Mg2MnSe3 (100) surface in Imm2, no. 44, 6.3 Å thick by HSE12 (remark: not the ground state) → magnetic moment 0.83 μ_B/atom
Ba6Ag3Au in P2_1/m, no. 11 by DFT (r2SCAN) → magnetic moment 0.06 μ_B/atom
Pb2Si3O6(TeO3)2 in P213 by DFT (r2SCAN) → magnetic moment 0.00 μ_B/atom
K3SrAm2O6 in C2/m, no. 12 by DFT (r2SCAN) → magnetic moment 0.92 μ_B/atom
sulphur tetrafluoride (SF4) in P2/c, no. 13 by r2SCAN+rVV10 → magnetic moment 0.00 μ_B/atom
Au3BS3 in P-1, no. 2 by r2SCAN+rVV10 → magnetic moment 0.00 μ_B/atom
La3Ti4O12 in Pnma, no. 62 by r2SCAN+U → magnetic moment 0.05 μ_B/atom
Ca2NiRhSb2 in Ibam, no. 72 by DFT (r2SCAN) → magnetic moment 0.00 μ_B/atom
Nb2MoSb in P4_2/mmc, no. 131 by DFT (r2SCAN) → magnetic moment 0.00 μ_B/atom
HfMn3P2 in C2/m, no. 12 by DFT (r2SCAN) → magnetic moment 0.52 μ_B/atom
UGa2 in P6/mmm, no. 191 by DFT (PBEsol) (remark: doubtful: the cell's symmetry or starting geometry may have kept it from a lower structure) → magnetic moment 0.69 μ_B/atom [observed: saturation moment per atom 1.023 μB (4.2 K, saturation magnetization along the easy a axis)]
FePdPt2 in P4/mmm, no. 123, under uniaxial strain of +1.5% in the [110] direction by LAK → magnetic moment 1.20 μ_B/atom
lanthanum chromium oxide (LaCrO3) in Pnma, no. 62 by DFT (r2SCAN) → magnetic moment 0.00 μ_B/atom
Y3Rh9GeB2 in P-3m1, no. 164 by DFT (r2SCAN) → magnetic moment 0.09 μ_B/atom
HfMnAs in Pnma by DFT (r2SCAN) → magnetic moment 0.00 μ_B/atom
SrRhIrO6 in P312, no. 149 by DFT (r2SCAN) → magnetic moment 0.00 μ_B/atom
Ti2CuIn in P4/mmm, no. 123 by DFT (PBEsol) (remark: doubtful) → magnetic moment 0.11 μ_B/atom
Sc3TaRu4 in I4/mmm by DFT (r2SCAN) → magnetic moment 0.00 μ_B/atom
ordered MoS0.5SeTe0.5 in P3m1, no. 156, using the Sn2SSe2Te cell parameters by rMS-RPBEl → magnetic moment 0.67 μ_B/atom
Zr5FeZn2 in Pbam by DFT (r2SCAN) → magnetic moment 0.00 μ_B/atom
BaAl4S7 in Pmn21 by hybrid DFT (HSE06) → magnetic moment 0.00 μ_B/atom
Ti5TaSb2 in P-4m2, no. 115 by DFT (r2SCAN) → magnetic moment 0.55 μ_B/atom
LuScRh8B8 in P-4m2, no. 115 by DFT (r2SCAN) → magnetic moment 0.00 μ_B/atom
CoMo6Se8 in R-3, no. 148 by DFT (r2SCAN) → magnetic moment 0.00 μ_B/atom
ZrZn in Pm-3m by DFT (r2SCAN) → magnetic moment 0.00 μ_B/atom
Ag2CoFeO4 in R-3m, no. 166 by r2SCAN+U → magnetic moment 0.00 μ_B/atom
Mn3BeSi4 in P4/mmm by DFT (PBEsol) → magnetic moment 0.00 μ_B/atom
PuF3 in P63/mmc by PBEsol+U+D3(BJ)-ATM → magnetic moment 1.25 μ_B/atom
NdPd2Sn2 in I4/mmm, no. 139 by DFT (PBEsol) → magnetic moment 0.72 μ_B/atom
Ni3Zn4 in P63/m by DFT (r2SCAN) → magnetic moment 0.00 μ_B/atom
AgMnOS in P4/nmm, no. 129 by DFT (r2SCAN) → magnetic moment 0.00 μ_B/atom
CoPt4 in R-3m by DFT (r2SCAN) → magnetic moment 0.00 μ_B/atom